First-principles data

When PrCoSb2 (space group P4/nmm) is calculated with DFT-r2SCAN, the elastic constant (C11) is 137 GPa, the elastic constant (C12) is 49.2 GPa, the elastic constant (C13) is 44.4 GPa, the elastic constant (C33) is 111 GPa, the elastic constant (C44) is 37.7 GPa and the elastic constant (C66) is 45.7 GPa.
When CsNi(CN)2Cl (space group I4/mmm) is calculated with DFT-r2SCAN, the field gradient Vzz (Cs) is 6.13 ×10²¹ V/m², the field gradient's asymmetry (Cs) is 0.00, the quadrupole coupling size (Cs) is 0.508 MHz, the highest NQR line (Cs) is 0.109 MHz, the field gradient Vzz (C) is -5.48 ×10²¹ V/m² and the field gradient's asymmetry (C) is 0.09.
When Sc4MnAg3 (space group P4/mmm) is calculated with DFT-r2SCAN, the nearest neighbours (Sc–Mn) is 2.92 Å and the nearest neighbours (Sc–Ag) is 2.96 Å.
We ran DFT-r2SCAN on CaHfGeO5 (space group C2/c) (remark: has imaginary modes; without LO-TO splitting) and found that its top optical phonon is 870 cm-1.
When the (111) surface of A15 V3Si (space group Pm-3n) (ending in half a plane of V over Si) is calculated with DFT-r2SCAN, the work function is 3.95 eV. As measured, V3Si (A15 (beta-tungsten structure), Pm-3n) has a work function of 4.4 eV ((001) face, previous measurement quoted).
We ran derived from AMSET without the carriers' screening of phonons (r²SCAN's bands fitted to HSE06's, with spin-orbit coupling), and from the phonons' Boltzmann equation (r²SCAN+rVV10) on Sr4Se3S (space group R-3m) and found that its peak figure of merit with holes at 600 K for the lattice scaled from 300 K is 0.0342.
We ran r²SCAN+rVV10 on amorphous B53Si47 oxynitride with 50% N (remark: a learned potential made the glass) and found that its longitudinal speed of sound is 7.55 km/s and its transverse speed of sound is 4.40 km/s.
When Cu5Al2Si (space group I4/mmm) is calculated with DFT-r2SCAN, the mean Bader basin volume (Cu) is 13.4 Å³, the mean Bader basin volume (Al) is 8.9 Å³ and the mean Bader basin volume (Si) is 14.1 Å³.
We ran r²SCAN+rVV10 on CuPdF5 (space group C2/c) and found that its nearest neighbours (Cu–F) is 1.85 Å and its nearest neighbours (Pd–F) is 1.95 Å.
When a neutral Ir vacancy (VIr) in CuIrCl6 (space group C2/m) (vs. pure elements, 32 atoms/cell) is calculated with r²SCAN+D3(BJ), the defect formation energy is 4.63 eV.
When ZnV2O6 (space group Amm2) is calculated with DFT-PBEsol (remark: doubtful), the hole mass (harmonic mean over directions) is 1.650 m_e.
When CsCrPuS3 (space group Cmcm) is calculated with r²SCAN+rVV10, the states at Fermi level with spin-orbit coupling is 0.42 per eV per atom.
When La2SbP (space group P4/mmm) is calculated with r²SCAN+rVV10, the mean Bader charge (La) is 1.65 e, the mean Bader charge (Sb) is -1.56 e and the mean Bader charge (P) is -1.74 e.
When the (010) facet of beta-NaFeO2-type cadmium germanium nitride (N termination above CdGe, from the bulk band edges) is calculated with DFT-HSE06, the surface ionization energy is 6.58 eV.
When ScTi4Mn2 (space group I4/mmm) is calculated with DFT-PBEsol (remark: the magnetic order is undecided), the net moment is 0.00 μB/atom.
When CaZnAs (space group C2/m) is calculated with HSE06 + spin-orbit coupling, the undoped Seebeck coefficient (best conducting, 600 K) is 90 μV/K, the undoped Seebeck coefficient (best conducting, 900 K) is 94 μV/K, the undoped Seebeck coefficient (second, 600 K) is -256 μV/K, the undoped Seebeck coefficient (second, 900 K) is -104 μV/K, the undoped Seebeck coefficient (third, 600 K) is -58 μV/K and the undoped Seebeck coefficient (third, 900 K) is -128 μV/K.